First-principles data

Compound  Symmetry  System  Method  Result  observed
NbTiN2  P4/nmm, #129  -  PW91  electronic density of states near the Fermi level (within about 0.2 eV) 0.444 states/eV per atom  -
YNi2B2C  I4/mmm  -  DFT-PBEsol  electronic density of states near the Fermi level (within about 0.2 eV) 0.462 states/eV per atom; ħω_p (directional average) 4.582 eV; in-plane Drude plasma frequency 4.773 eV; intraband plasma frequency ω_p (E ∥ c) 4.173 eV; product of resistivity and electron mean free path, averaged over directions 10.13 10⁻¹⁶ Ω m²; basal-plane ρλ 9.325 10⁻¹⁶ Ω m²  plasma energy 4.25 eV (reflectance and EELS), plasma energy 4.25 eV (by reflectance and electron energy loss)
BaSn  Cmcm, #63  -  DFT-PBEsol  electronic density of states near the Fermi level (within about 0.2 eV) 0.417 states/eV per atom; average Fermi velocity 3.455 10⁵ m/s  -
full-Heusler LiPd2Ge  -  -  PBE+SOC  electronic density of states near the Fermi level (within about 0.2 eV) 0.428 states/eV per atom; average Fermi velocity 7.411 10⁵ m/s  -
A15 Mo3Ga  Pm-3n  on the lattice of Mo3Al  DFT-PBEsol  electronic density of states near the Fermi level (within about 0.2 eV) 0.451 states/eV per atom  -
CaRh2P2  I4/mmm, #139  at the lattice parameters of BaRh2P2  vdW-DF-cx  electronic density of states near the Fermi level (within about 0.2 eV) 0.613 states/eV per atom  -
Cr2S2Se  -  free-standing 2D crystal, bilayer, parallel stacking, S over S  PBE+D3(BJ)  electronic density of states near the Fermi level (within about 0.2 eV) 0.673 states/eV per atom; DOS spin polarization near E_F 14.68 %; largest single-site spin moment (m_max) 2.283 μ_B  -
Ta2VWC2  P3m1, #156  -  optB88-vdW  electronic density of states near the Fermi level (within about 0.2 eV) 0.410 states/eV per atom  -